C10H12Cl2CuO6 in No. 15; r2SCAN+rVV10; Pugh ratio (K/G): 2.38; compressional wave velocity: 4.43 km s⁻¹; shear sound velocity: 2.30 km s⁻¹; average elastic wave velocity vm: 2.57 km s⁻¹; TD: 357 K; κL,min: 1.1 W/(m K)
MoBaSbO6 in No. 149; r2SCAN+U and HSE06; ion-clamped dielectric constant: 3.78; ionic contribution to the dielectric constant: 8.60; refractive index: 1.95; n_max − n_min: 0.292; reflectance R (hν < Eg): 0.103; electronic polarisability: 16.2 Å³ per formula unit
PtFe in No. 51; r2SCAN; modulus of rigidity: 72.2 GPa; modulus of elasticity: 195 GPa; Poisson's ratio σ: 0.35; crystal density: 14.9 g/cm3; bulk modulus under hydrostatic loading: 212 GPa; universal elastic anisotropy (AU): 0.92; vs measured: PtFe (L1_0 tetragonal, P4/mmm): bulk modulus 231 GPa (300 K, high-pressure synchrotron powder XRD); PtFe (P4/mmm): shear modulus 90.5 GPa (293 K, electromagnetic acoustic resonance), Young's modulus 237.2 GPa (293 K, electromagnetic acoustic resonance), Poisson's ratio 0.31 (293 K, electromagnetic acoustic resonance); PtFe (tetraferroplatinum, tetragonal, P4/mmm): density 15.16 g/cm³
Sc3PdLi3O8 in No. 166; r2SCAN; ab-plane hole mass: 2.2 m_e; hole eff. mass (c direction): 46 m_e